Simulation summary

Task: estimate the a hybrid's calculation of manganese's light (HSE06 ΔSCF on r²SCAN+U's structure, scaled to measurement) result for SrCaBe(SO4)F4 [I-4m2].
Answer: photon energy of Mn(II) emission 2.69 eV

Task: estimate the a hybrid's calculation of manganese's light (HSE06 ΔSCF on r²SCAN+U's structure, scaled to measurement) result for Sr2CaF6 [P-3m1].
Answer: photon energy of Mn(II) emission 2.384 eV